Simulation summary

| Compound | Symmetry | System | Method | Remark | Result | measured |
|---|---|---|---|---|---|---|
| tetragonal VFeAl | No. 107 | - | r²SCAN | - | cohesive energy 4.51 eV/atom; states at Fermi level 0.72 per eV per atom; unenhanced Sommerfeld coefficient 5.07 mJ/(mol K²); density 5.77 g/cm³ | - |
| Ba2NiPd3Sn4 | P-4m2 | - | r²SCAN | - | energy above hull 32 meV/atom; cohesive energy 4.05 eV/atom; states at Fermi level 0.58 per eV per atom; unenhanced Sommerfeld coefficient 13.7 mJ/(mol K²); density 7.78 g/cm³; formation energy with spin-orbit coupling -0.643 eV/atom | - |
| tetragonal YZrCo₂ | No. 123 | - | r²SCAN | - | energy above hull 0.0 meV/atom; cohesive energy 5.04 eV/atom; states at Fermi level 0.46 per eV per atom; unenhanced Sommerfeld coefficient 4.36 mJ/(mol K²); density 6.90 g/cm³ | - |
| Cu5Au6Ga | Immm | - | r²SCAN | - | energy above hull 16 meV/atom; cohesive energy 3.64 eV/atom; states at Fermi level 0.30 per eV per atom; unenhanced Sommerfeld coefficient 8.5 mJ/(mol K²); density 14.67 g/cm³; formation energy with spin-orbit coupling -0.077 eV/atom | - |
| Ni4ZnAl5 | P4/mmm | - | r²SCAN | - | energy above hull 83 meV/atom; cohesive energy 4.32 eV/atom; states at Fermi level 0.30 per eV per atom; unenhanced Sommerfeld coefficient 7.0 mJ/(mol K²); density 5.85 g/cm³ | - |
| hexagonal MgAl₅ | No. 187 | - | r²SCAN | - | energy above hull 66 meV/atom; cohesive energy 3.22 eV/atom; states at Fermi level 0.34 per eV per atom; unenhanced Sommerfeld coefficient 4.86 mJ/(mol K²); density 2.61 g/cm³ | - |
| orthorhombic Ba₂Al₃Si | No. 25 | - | r²SCAN | - | energy above hull 15 meV/atom; cohesive energy 3.62 eV/atom; states at Fermi level 0.52 per eV per atom; unenhanced Sommerfeld coefficient 7.32 mJ/(mol K²); density 3.56 g/cm³ | - |
| orthorhombic IrMoO₅ | No. 38 | at 6 GPa | PBEsol+DMFT | - | electronic heat capacity coefficient γ 4.333 mJ/(mol K²) | - |
| hexagonal GaZr₄N₂S | No. 187 | - | r²SCAN | - | energy above hull 82 meV/atom; cohesive energy 6.31 eV/atom; states at Fermi level 0.35 per eV per atom; unenhanced Sommerfeld coefficient 6.56 mJ/(mol K²); density 6.61 g/cm³ | - |
| monoclinic Zr₂Ta₄Sn₃C₃ | No. 15 | - | r²SCAN | - | energy above hull 83 meV/atom; cohesive energy 6.88 eV/atom; states at Fermi level 0.51 per eV per atom; unenhanced Sommerfeld coefficient 14.4 mJ/(mol K²); density 11.01 g/cm³; formation energy with spin-orbit coupling -0.560 eV/atom | - |
| monoclinic TiV₄Cr | No. 11 | - | r²SCAN | - | energy above hull 47 meV/atom; cohesive energy 4.44 eV/atom; states at Fermi level 0.78 per eV per atom; unenhanced Sommerfeld coefficient 11.04 mJ/(mol K²); density 5.92 g/cm³ | - |
| cubic HfIrCoIn | No. 216 | - | PBEsol+DMFT | - | electronic heat capacity coefficient γ 22.788 mJ/(mol K²) | - |
| monoclinic ordered Hf₀.₅Zr₂.₅N₂ | No. 12 | - | r²SCAN, harmonic | - | ratio of the lowest phonon gap's upper edge to its lower (1 if there is no gap) by r2SCAN 1.67; zero-point energy by r2SCAN 55.0 meV per atom; vibrational entropy at 298 K by r2SCAN 112.5 J/(mol K) | - |
| melt-quenched amorphous Ge₁₉S₁₇Sb₃₆Te₂₈ | - | - | r²SCAN+rVV10 | a learned potential made the glass | vibrational entropy at 300 K 5.29 k_B per atom; zero-point energy 23.5 meV/atom | - |
| trigonal V₆CrAl₂ | No. 164 | - | r²SCAN | - | energy above hull 159 meV/atom; cohesive energy 4.39 eV/atom; states at Fermi level 0.84 per eV per atom; unenhanced Sommerfeld coefficient 17.91 mJ/(mol K²); density 5.58 g/cm³ | - |
| tetragonal Mn₂FeCoC₄ | No. 82 | - | PBEsol+DMFT | - | electronic heat capacity coefficient γ 35.016 mJ/(mol K²) | - |
| rhombohedral CsTeCl₆ | No. 166 | - | r²SCAN+rVV10 | - | energy above hull 57 meV/atom; cohesive energy 2.52 eV/atom; states at Fermi level 0.41 per eV per atom; unenhanced Sommerfeld coefficient 7.76 mJ/(mol K²); density 3.07 g/cm³; formation energy with spin-orbit coupling -1.121 eV/atom | - |
| PbSi7 | Cmm2 | - | r²SCAN | - | lowest optical phonon at the zone centre (negative if imaginary) 65.49 cm⁻¹; mean linear thermal expansion coefficient at 300 K 2.932 10⁻⁶/K; mean Grüneisen parameter at 300 K 0.443; heat capacity at constant pressure at 300 K 166.96 J/(mol K); entropy at 298.15 K 196.08 J/(mol K) | - |
| CaLa7 | Fm-3m | - | r²SCAN | - | energy above hull 25 meV/atom; cohesive energy 3.67 eV/atom; states at Fermi level 1.03 per eV per atom; unenhanced Sommerfeld coefficient 19.36 mJ/(mol K²); density 5.61 g/cm³ | - |
| tetragonal La₂NiBi₄ | No. 115 | - | r²SCAN+rVV10 | - | energy above hull 9 meV/atom; cohesive energy 4.12 eV/atom; states at Fermi level 0.51 per eV per atom; unenhanced Sommerfeld coefficient 8.40 mJ/(mol K²); density 9.52 g/cm³; formation energy with spin-orbit coupling -0.751 eV/atom | - |
| monoclinic MnCo₄Ni₈ | No. 12 | - | r²SCAN | - | energy above hull 54 meV/atom; cohesive energy 4.59 eV/atom; states at Fermi level 0.95 per eV per atom; unenhanced Sommerfeld coefficient 29.1 mJ/(mol K²); density 8.99 g/cm³ | - |
| orthorhombic Sr₂PdCuAl₄ | No. 38 | - | r²SCAN | - | energy above hull 1 meV/atom; cohesive energy 3.74 eV/atom; states at Fermi level 0.44 per eV per atom; unenhanced Sommerfeld coefficient 8.24 mJ/(mol K²); density 4.26 g/cm³ | - |
| Sc6BCSn2 | Fm-3m | - | GGA-PBEsol | - | mean linear thermal expansion coefficient at 300 K 8.426 10⁻⁶/K; mean Grüneisen parameter at 300 K 1.297; heat capacity at constant pressure at 300 K 220.0 J/(mol K); entropy at 298.15 K 264.8 J/(mol K) | - |
| cubic sodium hydride (NaH) | No. 225 | - | GGA-PBEsol | doubtful | mean linear thermal expansion coefficient at 300 K 34.90 10⁻⁶/K; mean Grüneisen parameter at 300 K 1.219; heat capacity at constant pressure at 300 K 35.66 J/(mol K); entropy at 298.15 K 38.12 J/(mol K) | linear thermal expansion coefficient = 64 10⁻⁶/K (295 K, quoted from Handbook of Physical Quantities), heat capacity = 36.4 J/(mol K) (298.15 K, evaluated compilation), standard entropy = 40 J/(mol K) (298.15 K, evaluated compilation) |